Computed values

Task: estimate the r2SCAN+rVV10 result for monoclinic WO(SO4)2 (P21/c, monoclinic) (remark: without LO-TO splitting).
Answer: highest zone-center phonon frequency 1411 cm-1

Q: What does EAM (force field) give for tetragonal MoNi8 (I4/mmm, tetragonal) (remark: without LO-TO splitting)?
A: The highest zone-center phonon frequency is 281 cm-1.

Q: What does r2SCAN give for monoclinic yttrium oxysulfate (C2/c, monoclinic) (remark: without LO-TO splitting)?
A: The highest zone-center phonon frequency is 1178 cm-1.

Q: What does r2SCAN+D3(BJ) give for C5H9NO3S (P1) (remark: without LO-TO splitting)?
A: The highest zone-center phonon frequency is 3502 cm-1.
In experiments on it, the highest zone-centre phonon is 3390 cm⁻¹ (FTIR).

Task: estimate the PBEsol result for monoclinic Pd8InAl2 (C2/m, monoclinic) (remark: without LO-TO splitting).
Answer: highest zone-center phonon frequency 317 cm-1

Q: What does HSE06 give for tetragonal Nb6WZn (I4/mmm, tetragonal) (remark: without LO-TO splitting)?
A: The highest zone-center phonon frequency is 232 cm-1.

Q: What does r2SCAN give for triclinic CsCa(N3)3·H2O (P-1, triclinic) (remark: without LO-TO splitting)?
A: The highest zone-center phonon frequency is 3535 cm-1.

Q: What does PBEsol give for orthorhombic TiNbMoCo (Imm2, orthorhombic) (remark: without LO-TO splitting)?
A: The highest zone-center phonon frequency is 284 cm-1.

Task: estimate the HSE06 result for CoGaGe (F-43m) (remark: without LO-TO splitting).
Answer: highest zone-center phonon frequency 232 cm-1

Q: What does PET-OMAD-S (machine-learned potential) give for tetragonal MgZnHg2S4 (I-42m, tetragonal) (using the MgCdHg2S4 cell parameters) (remark: without LO-TO splitting)?
A: The highest zone-center phonon frequency is 293 cm-1.

Q: What does r2SCAN give for trigonal Sr2Zn2O2SeS (P3m1, trigonal) (remark: without LO-TO splitting)?
A: The highest zone-center phonon frequency is 610 cm-1.

Q: What does r2SCAN give for cubic FrY3F10 (Fm-3m, cubic) (remark: without LO-TO splitting)?
A: The highest zone-center phonon frequency is 471 cm-1.

Task: estimate the PET-OMat-S (machine-learned potential) result for Heusler FeCo2Sn (Fm-3m, cubic) (remark: without LO-TO splitting).
Answer: highest zone-center phonon frequency 222 cm-1

Task: estimate the r2SCAN result for zinc-blende Si0.5Ge0.5 (applied [001]–[110] shear of +2.4%) (remark: without LO-TO splitting).
Answer: highest zone-center phonon frequency 420 cm-1
As measured, Si0.5Ge0.5 (diamond-type random alloy, Fd-3m) has a highest zone-centre phonon of 490 cm⁻¹ (film, 300 K, Raman scattering).

Task: estimate the PBEsol result for ScRhAu2 (P4/mmm) (-1.5% uniaxial strain along [110]) (remark: without LO-TO splitting).
Answer: highest zone-center phonon frequency 230 cm-1

Task: estimate the PBEsol result for monoclinic LiAg2La3O6 (C2/m, monoclinic) (remark: without LO-TO splitting).
Answer: highest zone-center phonon frequency 603 cm-1

Q: What does r2SCAN give for YAlN2 (P3121) (remark: without LO-TO splitting)?
A: The highest zone-center phonon frequency is 858 cm-1.

Q: What does HSE06 give for hexagonal MoIr3 (P63/mmc, hexagonal) (under biaxial strain of +1.5% in the (0001) plane, other dimensions fixed) (remark: without LO-TO splitting)?
A: The highest zone-center phonon frequency is 205 cm-1.

Q: What does PBEsol give for PbSnAs2 (I-42d) (on the lattice of CdSnAs2) (remark: without LO-TO splitting)?
A: The highest zone-center phonon frequency is 251 cm-1.

Q: What does PET-OMat-S (machine-learned potential) give for NbPd2 (Immm) (-1% biaxial strain in the (100) plane) (remark: without LO-TO splitting)?
A: The highest zone-center phonon frequency is 194 cm-1.

Q: What does r2SCAN give for hexagonal PdNiAs (P-62m, hexagonal) (remark: without LO-TO splitting)?
A: The highest zone-center phonon frequency is 242 cm-1.

Q: What does r2SCAN+D4 give for CdZn3SeTe3 (R3m) (at 8 GPa) (remark: without LO-TO splitting)?
A: The highest zone-center phonon frequency is 258 cm-1.

Task: estimate the PBEsol result for orthorhombic BaSi6N8O (Imm2, orthorhombic) (pressure: 3 GPa) (remark: without LO-TO splitting).
Answer: highest zone-center phonon frequency 1137 cm-1

Q: What does PBEsol give for orthorhombic Sr4NiPtCu2P4 (Imm2, orthorhombic) (remark: without LO-TO splitting)?
A: The highest zone-center phonon frequency is 337 cm-1.

Task: estimate the r2SCAN+rVV10 result for tetragonal Ba4In2Se2S5 (P4/mbm, tetragonal) (remark: without LO-TO splitting).
Answer: highest zone-center phonon frequency 364 cm-1

Q: What does r2SCAN give for orthorhombic SrMg2ZnF8 (Cmmm, orthorhombic) (remark: without LO-TO splitting)?
A: The highest zone-center phonon frequency is 510 cm-1.

Task: estimate the r2SCAN+rVV10 result for monoclinic C8H10Mn3N8O10 (P21/c, monoclinic) (remark: without LO-TO splitting).
Answer: highest zone-center phonon frequency 3527 cm-1

Q: What does SevenNet-0 (machine-learned potential) give for hexagonal Mg2CoSn (P63/mmc, hexagonal) (remark: without LO-TO splitting)?
A: The highest zone-center phonon frequency is 287 cm-1.

Q: What does r2SCAN give for rhombohedral ordered Mg0.5Hg0.5O (R-3m, rhombohedral) (pressure: 4 GPa) (remark: without LO-TO splitting)?
A: The highest zone-center phonon frequency is 702 cm-1.

Task: estimate the rVV10 result for HfZrTiS6 (P312) (remark: without LO-TO splitting).
Answer: highest zone-center phonon frequency 326 cm-1

Q: What does r2SCAN give for Ba3SiS5 (I4/mcm) (remark: without LO-TO splitting)?
A: The highest zone-center phonon frequency is 543 cm-1.

Task: estimate the PBEsol result for hexagonal Zr2N2Se (P63/mmc, hexagonal) (pressure: 4 GPa) (remark: without LO-TO splitting).
Answer: highest zone-center phonon frequency 638 cm-1